DFT results

Mg3ZnO4 (Cmmm), -1% biaxial strain in the (001) plane | DFT (r2SCAN) | maximum distance from O to its first-shell neighbors 2.128 Å | strain component in the direction normal to (001) 0.541 %
monoclinic LaTaO4 (P21/c) | DFT (r2SCAN) | principal EFG component V_zz at the La site 17.1 ×10²¹ V/m² | La-site field-gradient asymmetry parameter 0.22 | La quadrupolar coupling magnitude 85.0 MHz | max. NQR freq. (La) 18.1 MHz | principal EFG component V_zz at the Ta site 10.7 ×10²¹ V/m² | Ta-site field-gradient asymmetry parameter 0.53
MgPd2Ga2 (No. 15) | DFT (r2SCAN) | mean atomic volume 16 A^3/atom
RbSmS2 (No. 166), at 600 K | r2SCAN+rVV10 | intragrain lattice thermal conductivity along a for a grain size of 100 nm 1.9 W/m·K | b-axis lattice thermal conductivity of a single 100 nm grain 1.9 W/m·K | grain-interior phonon thermal conductivity parallel to c at 100 nm grain size 1.0 W/m·K
Sr2Ru3B5 (No. 5) | DFT (r2SCAN) | C_abs/V of a small sphere in water (400–700 nm) 13 μm²/μm³ | C_abs/V of a small sphere in water (700–1350 nm) 6.1 μm²/μm³
Ba6N3ClF2 (No. 164) | hybrid DFT (HSE06) | calculated min. direct gap 1.85 eV | calculated fundamental gap including spin–orbit effects 1.84 eV
Sc6CrBi2 (No. 189) | DFT (r2SCAN) | density of states at the Fermi energy 0.22 per eV per atom
GaAl3N4 (P-4m2) | DD-r2SCANH | calculated largest spacing between adjacent energy levels near the Fermi level 5.358 eV | calculated E_LUMO − E_HOMO 5.358 eV; vs measured: GaAl3N4 (alloy, P63mc): band gap = 5.2 eV (film, doped, 295 K, photoluminescence)